At the HSE06+SOC level, Ag$_{2}$BeS$_{4}$Sn (space group I-42m) shows an electrical conductivity per relaxation time σ/τ of the undoped material at 900 K of 0.0010 ×10¹⁸ per Ω m s.

At the DFT-r2SCAN level, FeSi$_{2}$Y (space group P2$_{1}$/m) shows a modulus of rigidity of 75.6 GPa, a modulus of elasticity of 182 GPa, a Poisson ratio (ν) of 0.20, a mass per unit volume of 5.12 g/cm³, a hydrostatic bulk modulus of 102 GPa and an elastic anisotropy (universal index) of 0.37.

At the revTPSS level, indium(II) telluride-II shows a unit-cell edge length a of 6.181 Å. Experiment gives InTe (Fm-3m) a = 6.177 Å (298 K).

According to DFT-r2SCAN, MnP-type nickel monosilicide (space group Pnma) has a modulus of rigidity of 93 GPa and a modulus of elasticity of 239 GPa. As measured, NiSi (Pnma) has a Young's modulus of 132 GPa (average in polycrystalline thin film).

According to r2SCAN with HSE06 band edges, Se-site F (F$_\text{Se}$) in olivine-type Mg$_{2}$Se$_{4}$Si (site 4c at 0.41 0.25 0.26, in the growth that favours it most) has a formation energy in the +1 charge state with the Fermi level at the valence band maximum of -0.12 eV, a formation energy in the 0 charge state with the Fermi level at the valence band maximum of 2.12 eV and a formation energy in the -1 charge state with the Fermi level at the valence band maximum of 3.86 eV.

At the DFT-r2SCAN level, Sc3AuGa3 (space group Imm2) shows a number of electrons in occupied 4p states per Ga atom of 2.5 and a normalized first moment of the occupied Ga 4p projected density of states about E$_{F}$ of -2.78 eV.

At the optB86b-vdW level, tetragonal thallium monoselenide (space group I4/mcm) shows a P-wave velocity of 2.34 km s⁻¹, a transverse acoustic velocity of 1.29 km s⁻¹ and a Debye temperature (Θ$_{D}$) of 139 K. Measurements on it find a Debye temperature of 180 K (tetragonal).

At the DFT-r2SCAN level, Nd5Pm3N8 (space group R-3m) (remark: 4f levels left out) shows a distance to the convex hull of 1 meV/atom and a mass per unit volume of 7.77 g/cm³.